We ran HSE06 hybrid DFT on beta′-MoO₃ (P2₁/c, No. 14) (remark: doubtful: it includes the strain energy of another functional's geometry) and found that its heat of formation is -1.9 eV atom⁻¹. Experimentally, MoO3 (Pnma) has a formation enthalpy of -745.3 kJ/mol (298 K, Kubaschewski thermochemical tables).
When Ag₄Ni₄Ge (I4/mmm, No. 139) is calculated with optB88-vdW (remark: doubtful: it includes the strain energy of another functional's geometry), the heat of formation is 0.2 eV atom⁻¹.
When Ca3AuSi3 (C2/m) is calculated with r2SCAN meta-GGA, the heat of formation is -0.7 eV atom⁻¹.
We ran r2SCAN meta-GGA on a random solid solution of Ru₁₋ₓAgₓ (x = 0.75) (P6₃/mmc, No. 194) and found that its heat of formation is 0.4 eV atom⁻¹.
We ran r2SCAN meta-GGA on Ti₃ScAs₂ (I4mm, No. 107) and found that its heat of formation is -1.0 eV atom⁻¹.
We ran SG4 on AlZn₂Pt (Pmmn, No. 59) and found that its heat of formation is -0.5 eV atom⁻¹.
When Sr2TbRuO6 (P21/c) is calculated with r2SCAN meta-GGA, the heat of formation is -2.7 eV atom⁻¹.
When NpF₄ (C2/c, No. 15) is calculated with r2SCAN meta-GGA, the heat of formation is -4.0 eV atom⁻¹.
We ran r2SCAN meta-GGA on AlPt₆La₂Ge (C2/m, No. 12) and found that its heat of formation is -1.0 eV atom⁻¹.
We ran r2SCAN+rVV10 on TaTiO₄ (P2₁/c, No. 14) (remark: doubtful: it includes the strain energy of another functional's geometry) and found that its heat of formation is -3.2 eV atom⁻¹.
When Mn2AlB2 MAB phase (Cmmm) (no spin) is calculated with r2SCAN meta-GGA, the heat of formation is -0.3 eV atom⁻¹.
When Bi₁₆Te₂₃ (R3m, No. 160) is calculated with r2SCAN+rVV10, the heat of formation is -0.2 eV atom⁻¹.
When CaLaCo (C2/m) is calculated with r2SCAN+rVV10, the heat of formation is 0.1 eV atom⁻¹.
We ran vdW-DF-cx on Co2Cu5 (I4/mmm) (remark: doubtful: it includes the strain energy of another functional's geometry) and found that its heat of formation is 0.1 eV atom⁻¹.
When In₂SrSe₂ (R-3m, No. 166) is calculated with r2SCAN+rVV10, the heat of formation is -1.2 eV atom⁻¹.
When Zr3Nb2TaGe4 (P2/m) is calculated with SevenNet-l3i5 (machine-learned potential), the heat of formation is -0.6 eV atom⁻¹.
When Ti2W3N6 (P63/mcm) is calculated with r2SCAN meta-GGA, the heat of formation is -1.1 eV atom⁻¹.
When PbAg₂BaCl₆ (R3, No. 146) is calculated with r2SCAN+rVV10, the heat of formation is -1.5 eV atom⁻¹.
When Zn₄RhZr₅ (P4/mmm, No. 123) is calculated with r2SCAN meta-GGA, the heat of formation is -0.4 eV atom⁻¹.
When a random solid solution of CaₓY₁₋ₓVO₃ (x = 0.125) (Pnma, No. 62) is calculated with r2SCAN+U, the heat of formation is -3.2 eV atom⁻¹.
We ran r2SCAN+rVV10 on Sr4AsS2Cl (I4/mmm) and found that its heat of formation is -2.2 eV atom⁻¹.
When Sn₂Mn₂Ba (I4/mmm, No. 139) is calculated with DFT (PBEsol), the heat of formation is -0.1 eV atom⁻¹.
When SnBe₄S₄ (R3m, No. 160) is calculated with r2SCAN+rVV10, the heat of formation is -0.9 eV atom⁻¹.
When CrFeTe₅ (Pmm2, No. 25) is calculated with r2SCAN+rVV10, the heat of formation is -0.1 eV atom⁻¹.